Within r2SCAN, ordered AuGaSe1.5S0.5 (space group #5) is found to have a mean on site force constant (Au) of 94 N/m, a mean on site force constant (Ga) of 139 N/m, a mean on site force constant (Se) of 132 N/m and a mean on site force constant (S) of 157 N/m.
Al8C8La3(0001) surface (space group #164) was studied in r2SCAN, where its surface energy equals 1.08 J/m².
Ag3LiO4 (space group #14) was studied in r2SCAN, where its theoretical band gap equals 0.42 eV.
Within r2SCAN, Pd12TaZr3 (space group #123) is found to have a magnetisation of 0.031 T and a spin polarisation at Fermi level of 29 %.
Ag3Pt (space group #139) was studied in HSE12+SOC, where its theoretical band gap equals 0.00 eV.
Ba3O9Sc2Zr (space group #164) was studied in PBEsol, where its lowest optical phonon at the zone centre (negative if imaginary) equals 81.90 cm⁻¹.
Within PBEsol, AgInS2 (space group Pna21) is found to have a formation energy of -0.43 eV per atom.
Co3Li5O8 (space group #12) was studied in HSE06, where its theoretical band gap equals 2.27 eV.
Cs5H4 (space group P-3m1) was studied in r2SCAN+rVV10, where its barrier to sliding equals 0.06 meV/Å² and its barrier to sliding, at the harder gap if there are two equals 0.06 meV/Å².
Within r2SCAN, at 300 K with vibrations, AsLaMnO6 (space group #149) is found to have a volume at 300 K with vibrations by r2SCAN of 12.33 Å³ per atom.
Tl2CdUS4 (space group P2/m) was studied in r2SCAN+rVV10, where its nearest neighbours (U–S) equals 2.68 Å, its nearest neighbours (Cd–S) equals 2.74 Å and its nearest neighbours (Tl–S) equals 3.14 Å.
Within r2SCAN, TiMo2 (space group I4/mmm) is found to have a lattice constant a of 3.136 Å, a lattice constant c of 9.578 Å, a density of 8.452 g/cm³, a mean distance to the nearest neighbour of 2.695 Å and a shortest distance between two atoms of 2.657 Å.
Mn3Pd12Zn (space group #123) was studied in r2SCAN, where its nearest neighbours (Pd–Pd) equals 2.74 Å, its nearest neighbours (Pd–Zn) equals 2.74 Å and its nearest neighbours (Mn–Pd) equals 2.75 Å.
Within r2SCAN+rVV10, Ba4Sb4Ti (space group #137) is found to have a rms displacement at 298 K (Ba, c) of 0.124 Å, a rms displacement at 298 K (Ba, perpendicular to c) of 0.123 Å, a rms displacement at 298 K (Ti, c) of 0.098 Å, a rms displacement at 298 K (Ti, perpendicular to c) of 0.099 Å, a rms displacement at 298 K (Sb, c) of 0.122 Å and a rms displacement at 298 K (Sb, perpendicular to c) of 0.117 Å.
ordered K2.5Na0.5S2O6Cl (space group #128) was studied in r2SCAN (remark: has imaginary modes), where its most imaginary phonon frequency equals -49 cm-1 and its highest phonon frequency equals 1275 cm-1.
ordered Zn0.5Hg0.5PbS2 (space group #111) was studied in PBEsol, where its theoretical smallest direct gap equals 1.095 eV.
Within PBEsol, AlC2LiO6 (space group #148) (remark: doubtful) is found to have a hole mass (harmonic mean over directions) of 3.348 m_e.
Within r2SCAN, CuNiSc (space group #63) is found to have a spin polarisation of the current, negative for the minority spin of 0.00 %, a lowest plasma frequency of any direction of 3.71 eV, a highest plasma frequency of any direction of 4.45 eV, a resistivity times mean free path of 11.4 10⁻¹⁶ Ω m², a resistivity times mean free path, along the best axis of 9.6 10⁻¹⁶ Ω m² and a resistivity times mean free path, along the worst axis of 15.2 10⁻¹⁶ Ω m².
Within r2SCAN, BiCdI3Te (space group #156) is found to have a shear modulus of 7 GPa and a Young's modulus of 17 GPa.
potassium trimolybdate (K2Mo3O10) (space group #15) was studied in r2SCANh, where its volume equals 16.2 Å³ per atom. In the lab, it shows a volume of 16.02 Å³/atom (diffraction).
In3Al2P3As2 (space group Imm2) (+2% biaxial strain in the (001) plane) was studied in GFN1-xTB (tight binding), where its volume equals 24.8 Å³ per atom.
Ti6WRu5 (space group Immm) was studied in r2SCAN, where its states at the Fermi level per eV per atom of its element (Ti 3d) equals 0.33, its states at the Fermi level per eV per atom of its element (W 5d) equals 1.00 and its states at the Fermi level per eV per atom of its element (Ru 4d) equals 0.31.
Within r2SCAN, CrO8Pa2Zn (space group #12) is found to have a mean Bader basin volume (Zn) of 10.5 Å³, a mean Bader basin volume (Cr) of 7.0 Å³, a mean Bader basin volume (Pa) of 15.5 Å³ and a mean Bader basin volume (O) of 12.6 Å³.
Within r2SCAN, GaRh5Zn4 (space group #123) is found to have a plasma energy of 6.3 eV, a root mean square Fermi speed of 0.73 ×10⁶ m/s, a coupling weighted logarithmic mean phonon energy of 15 meV, a coupling weighted root mean square phonon energy of 17 meV, a lambda times mean square phonon energy of 48 meV² and a phonon energy below which half of lambda lies of 15 meV.
Within r2SCAN, BiCuO3 (space group #62) is found to have a highest polar longitudinal frequency of 704 cm-1.
Within r2SCAN+rVV10, C7H6FNO (space group P21/c) is found to have a shear modulus of 5.5 GPa, a Young's modulus of 14.3 GPa, a Poisson ratio of 0.31, a density of 1.50 g/cm³, a hydrostatic bulk modulus of 11.2 GPa and a universal anisotropy index of 3.4.
HfPd3Pt4 (space group Immm) was studied in r2SCAN, where its elastic constant (C11) equals 300 GPa, its elastic constant (C12) equals 196 GPa, its elastic constant (C13) equals 180 GPa, its elastic constant (C22) equals 294 GPa, its elastic constant (C23) equals 192 GPa and its elastic constant (C33) equals 302 GPa.
Within rVV10, Se4TeZr (space group #12) is found to have a volume of 27.5 Å³ per atom.
CoLa4Ru3Si4 (space group #115) was studied in r2SCAN, where its plasma frequency equals 2.60 eV, its rms Fermi velocity equals 2.93 ×10⁵ m/s, its resistivity times mean free path equals 23.1 ×10⁻¹⁶ Ω m², its lowest plasma frequency equals 2.45 eV, its highest plasma frequency equals 2.87 eV and its resistivity times mean free path along best axis equals 19.7 ×10⁻¹⁶ Ω m².
Within HSE06, AgTiSnS4 (space group Imma) is found to have a sizes of the largest moments within atomic spheres (Ti) of 0.60 μB.
BC2P (space group #122) was studied in r2SCAN, where its shear modulus equals 297 GPa and its Young's modulus equals 660 GPa.
Within HSE06, Al3As4BGa2N2 (space group #8) is found to have a volume of 17.3 Å³ per atom.